formula; space group; case; method; remark; result; lab value
Pd2Rh2Ce2LaSi4; Immm; -; r2SCAN; -; formation energy -1.06 eV/atom; -
Rb2AgPuBr6; P21/c; -; r2SCAN+U; -; "energy above hull 17 meV/atom; density 4.76 g/cm³"; -
CdBeO2; I-42d; -; r2SCAN; -; electron effective mass 0.35 m_e; -
ordered Ba0.5Sr0.5Hf0.5Zr0.5O3; P2_1; holes; r2SCAN + SOC; -; "highest power factor over relaxation time (300 K) 31 ×10¹⁰ W/(m K² s); highest power factor over relaxation time (600 K) 54 ×10¹⁰ W/(m K² s); highest power factor over relaxation time (900 K) 64 ×10¹⁰ W/(m K² s)"; -
IrGa contact to Si(001); -; -; r2SCAN with HSE06 band edges; this method failed its lab check; "electron barrier 0.73 eV; hole barrier 0.38 eV"; -
CrYB4; Pbam; -; r2SCAN + SOC; -; "orbital moments (spins along a, Cr) -0.016 μB; orbital moments (spins along b, Cr) -0.015 μB"; -
InZnGe3; Cm; -; OFR2; -; formation energy 0.21 eV/atom; -
Mo2Ti; Fmmm; -; r2SCAN; -; "colour CIELAB (L*) 82; colour CIELAB (a*) 0.00; colour CIELAB (b*) 4; colour CIELAB (C*) 4"; -
Lu(OH)2Cl; P21/m; -; r2SCAN+rVV10; without LO-TO splitting; highest zone-center phonon 3689 cm-1; -
Ga2CaBa2P4; C2/m; electrons; HSE06 + SOC; -; "Seebeck coefficient at 300 K (doping 1e+18 per cm³) -416 μV/K; Seebeck coefficient at 300 K (doping 1e+19 per cm³) -227 μV/K; Seebeck coefficient at 300 K (doping 1e+20 per cm³) -100 μV/K; Seebeck coefficient at 300 K (doping 1e+21 per cm³) -13 μV/K"; -
zero-dimensional perovskite PbCs4Br6; R-3c; -; HSE06; -; computed band gap 4.77 eV; optical gap = 3.9 eV (Pb2+ A-band transition energy)
cubic SrZrO3; Pm-3m; (110) surface, ending in half a plane of O over SrZrO, from the bulk band edges; HSE06; -; surface ionization energy 6.83 eV; -